First-principles data

1. Cu3VS3Se in R3m: r2SCAN directionally averaged hole effective mass (harmonic mean) 0.684 m₀
2. double perovskite NaHoNiWO6: r2SCAN+U Néel temperature excluding 4f moments 11 K, molecular-field ordering temperature without the contribution of the 4f moments 16 K, θCW without 4f moments -20 K, magnon bandwidth 5.1 meV, speed of the fastest magnons 3.5 km s⁻¹, slowest magnon speed 2.2 km s⁻¹
3. BiGaO3 in R3c, at 300 K: r2SCAN κL,a 4.0 W/(m K), lattice thermal conductivity along the b axis 4.0 W/(m K), κph ∥ c 4.6 W/(m K)
4. tetragonal AgHg2GaS4 in No. 121, antisite gallium on the mercury sublattice (Ga_Hg), in the growth that favours it most: r2SCAN with HSE06 band edges defect formation energy ΔHD,q (q = +1, EF = EV) -0.91 eV, defect formation energy ΔHD,q (q = 0, EF = EV) 0.27 eV
5. orthorhombic In2GeS4 in No. 62, hydrogen at an interstitial site (H_i): HSE06 charge-state transition level (+/-) referenced to the VBM 1.16 eV, charge-state transition level (+/-) under the CBM 0.14 eV
6. Zr4Re2N in Fd-3m: r2SCAN shear modulus μ 82.9 GPa, Young's modulus 218 GPa, Poisson's ratio 0.31, crystal density 10.4 g/cc, bulk modulus −V(∂P/∂V) 194 GPa, universal elastic anisotropy index 0.00
7. rhombohedral Sn4As3 in No. 166: r2SCAN+rVV10 density of electronic states at εF 0.26 per eV per atom
8. LaPd2Si in Cmcm: r2SCAN unscreened intraband plasma energy 4.02 eV, minimum unscreened plasma energy over polarizations 2.97 eV, lowest plasmon frequency 13.26 eV, plasmonic quality factor −ε1/ε2 at 633 nm 0.03, solar absorptance of an opaque sample 45 %, visible light transmittance of a 10 nm film 35 %
9. InGaPBi in P3m1: WC lowest optical-branch frequency at the BZ center (negative for an imaginary mode) 33.23 cm-1
10. SrCuInS3 in P21/m, S vacancy, site 2e at 0.78 0.25 0.47, in the growth that favours it most: r2SCAN with HSE06 band edges defect formation energy ΔHD,q (q = +2, EF = EV) 0.63 eV, defect formation energy ΔHD,q (q = 0, EF = EV) 1.71 eV, defect formation energy ΔHD,q (q = -1, EF = EV) 3.52 eV, defect formation energy ΔHD,q (q = -2, EF = EV) 5.63 eV
11. hcp Zn in P63/mmc: r2SCAN longitudinal acoustic velocity (vL) 4.18 km s⁻¹, transverse sound velocity 2.39 km s⁻¹, TD 308 K [lab value: longitudinal speed of sound 4170 m/s (298 K, rolled), transverse speed of sound 2.44 km/s (polycrystal, 295 K), Debye temperature 310 K (calorimetric, low-temperature limit)]
12. monoclinic Ti2VSe4 in No. 12: r2SCAN Pugh's ratio B/G 1.41, longitudinal sound velocity 4.88 km s⁻¹, S-wave velocity VS 2.95 km s⁻¹, vm 3.26 km s⁻¹, TD 357 K, κL,min 0.81 W/(m K)
13. ZrF4 in P21/c, at 600 K: r2SCAN median mean free path of heat carriers 7.9 nm, median heat-carrier speed 3.4 km s⁻¹, median heat-carrier lifetime 2.2 ps
14. hexagonal SrGa2 in No. 191: optB88-vdW volume per atom 25.8 A^3/atom
15. Al6PAs3Sb2 in P3m1: r2SCAN theoretical minimum vertical band gap 0.932 eV
16. monoclinic Ba2YWO6 in No. 12: r2SCAN+U VB1–VB2 splitting in the spin channel of the VBM 2.29 eV
17. monoclinic ordered ZnGeAs1.5P0.5 in No. 5, zinc-site aluminum (Al_Zn), in the growth that favours it most: r2SCAN with HSE06 band edges (remark: further charges may be stable) defect formation energy ΔHD,q (q = +1, EF = EV) -0.12 eV, defect formation energy ΔHD,q (q = 0, EF = EV) 1.22 eV
18. Mo54Fe46 glass: r2SCAN (remark: a learned potential made the glass) mass per unit volume 9.156 g/cc, mean coordination number (MCN) 12.784, mean nearest-neighbour bond distance 2.740 Å, ΔEf 0.311 eV per atom
19. tetragonal Ti8PtAu3 in No. 123: r2SCAN real dielectric function ε1(633 nm) -2.5, imaginary part of the dielectric constant at a wavelength of 633 nm 26
20. orthorhombic disilicon dinitride oxide (110) with a cubic sodium fluoride (100) overlayer: r2SCAN+rVV10 with HSE06 band edges valence band step from Si2N2O to NaF -3.07 eV, conduction band step from Si2N2O to NaF -0.885 eV
21. orthorhombic RbKPdBr4 in No. 47: PBEsol (remark: doubtful) directionally averaged hole effective mass (harmonic mean) 2.964 m₀
22. monoclinic MgPtZn11 in No. 12: r2SCAN 400–700 nm absorption cross section per volume of a sphere in water in the small-particle limit 9.8 μm²/μm³, 700–1350 nm absorption cross section per volume of a sphere in water in the small-particle limit 2.4 μm²/μm³
23. triclinic Sc3MgZr4 in No. 2: r2SCAN orbital-resolved DOS at EF for Sc 3d (eV⁻¹ per Sc atom) 1.18, orbital-resolved DOS at EF for Zr 4d (eV⁻¹ per Zr atom) 0.87
24. monoclinic Tl2Ag2UTe4 in No. 12: r2SCAN+rVV10 energy above the convex hull 0.0 meV/atom, cohesive energy of the solid 3.54 eV per atom, crystal density 8.24 g/cc, formation energy per atom including spin-orbit coupling -0.498 eV per atom
25. monoclinic RaCr5Se8 in No. 12: r2SCAN orbital-resolved DOS at EF for Ra 6d (eV⁻¹ per Ra atom) 0.10, orbital-resolved DOS at EF for Cr 3d (eV⁻¹ per Cr atom) 0.53, orbital-resolved DOS at EF for Se 4p (eV⁻¹ per Se atom) 0.18
26. hexagonal SrNb4O11 in No. 182: r2SCAN phonon frequency ω of the mode with the highest Raman intensity 144 cm-1, area fraction of the most intense Raman line in per cent 31, scattering efficiency of the strongest Raman-active phonon 490 ×10⁻⁹ per cm per sr, Raman efficiency summed over all modes 1600 ×10⁻⁹ per cm per sr, orientationally averaged clamped-ion permittivity 5.55
27. NASICON-type NaZr2(AsO4)3: r2SCAN shear modulus μ 41.1 GPa, Young's modulus 106 GPa, Poisson's ratio 0.29, crystal density 3.66 g/cc, bulk modulus −V(∂P/∂V) 78.7 GPa, universal elastic anisotropy index 0.29
28. cubic HoIn3 in No. 221: r2SCAN mean Ho on-site force constant 97 N/m, mean In on-site force constant 66 N/m
29. triclinic Sn3Pb5O12 in No. 1: HSE06 theoretical minimum vertical band gap 1.824 eV
30. monoclinic CaC2O4N4H6 in No. 14: r2SCAN+rVV10 shifted to the HSE06 gap n(589 nm) for E ⊥ bc 1.53, refractive index along the c axis at 589 nm 1.66, n (E ∥ b, λ = 589 nm) 1.66
31. cubic BeO in No. 216: r2SCAN energy above the convex hull 7 meV/atom, cohesive energy of the solid 6.29 eV per atom, crystal density 3.04 g/cc [lab value: BeO (P63mc): cohesive energy 281 kcal/mol, density 2.9 g/cm³ (discontinuous fibre)]
32. orthorhombic BaMgZn2 in No. 38: PBEsol incompressibility 27 GPa